CeRuPO (tetragonal ZrCuSiAs type, P4/nmm, 8 atoms per cell, powder X-ray diffraction) | experimental | unit-cell volume 134 Å³
Ni3Si (Cu3Au type, Pm-3m, Z = 1) | experimental | unit-cell volume 43.02 Å³
BaMnF4 (Cmc21, Z = 4, 245 K, diffraction) | experimental | unit-cell volume 382.2 Å³
NdBiTe (ZrSiS-type tetragonal, P4/nmm, Z = 2, 300 K, powder XRD) | experimental | unit-cell volume 183.6 Å³
Y3Fe5O12 (garnet, Ia-3d, 160 atoms per cell, powder, X-ray diffraction) | experimental | unit-cell volume 1879 Å³
RbCoCl3 (P63/mmc, 10 atoms per cell, 297 K, neutron powder diffraction) | experimental | unit-cell volume 254.6 Å³
Ru (hcp, P63/mmc, 2 atoms per cell) | experimental | unit-cell volume 27.11 Å³
AlPt2 (Pmma, 24 atoms per cell) | experimental | unit-cell volume 347.6 Å³
Co2MnGa (Fm-3m, Z = 4) | experimental | unit-cell volume 191.8 Å³
Si (Fd-3m, 8 atoms per cell, 298 K) | experimental | unit-cell volume 159.2 Å³
TiGe2 (Fddd, 24 atoms per cell, powder XRD) | experimental | unit-cell volume 380.7 Å³
C20H17N3O3 (P1, 43 atoms per cell, 293 K, diffraction) | experimental | unit-cell volume 449.3 Å³
Rb2LuSi4O10F (P21/m, Z = 4, 298 K, diffraction) | experimental | unit-cell volume 1092 Å³
NaSmSe2 (α-NaFeO2 type, R-3m, Z = 3, hexagonal axes) | experimental | unit-cell volume 318.1 Å³
Sc3CoC4 (high-temperature orthorhombic, Immm, Z = 2, single crystal, 300 K, single-crystal X-ray diffraction) | experimental | unit-cell volume 178.2 Å³
KZnBP2O8 (C2/c, Z = 8, diffraction) | experimental | unit-cell volume 1356 Å³
Fe2O3 (epsilon, orthorhombic, Pna21, Z = 8, Pna2_1 setting, powder XRD) | experimental | unit-cell volume 423.7 Å³
CuRhO2 (R-3m, hexagonal axes, Z = 3, diffraction) | experimental | unit-cell volume 140.6 Å³
Ti2P (P-62m, 81 atoms per cell, diffraction) | experimental | unit-cell volume 1194 Å³
Mn3O4 (tetragonal spinel, I41/amd, Z = 4, 298 K, synchrotron powder XRD) | experimental | unit-cell volume 314.5 Å³
BH12C4N (P-1, 36 atoms per cell, 173 K, diffraction) | experimental | unit-cell volume 279.1 Å³
Ti2TlC (MAX phase, P63/mmc, 8 atoms per cell) | experimental | unit-cell volume 120.1 Å³
SrV3O7 (Pmmn, Z = 2, 200 K, diffraction) | experimental | unit-cell volume 295 Å³
NiSb2O6 (trirutile, P42/mnm, Z = 2) | experimental | unit-cell volume 196.8 Å³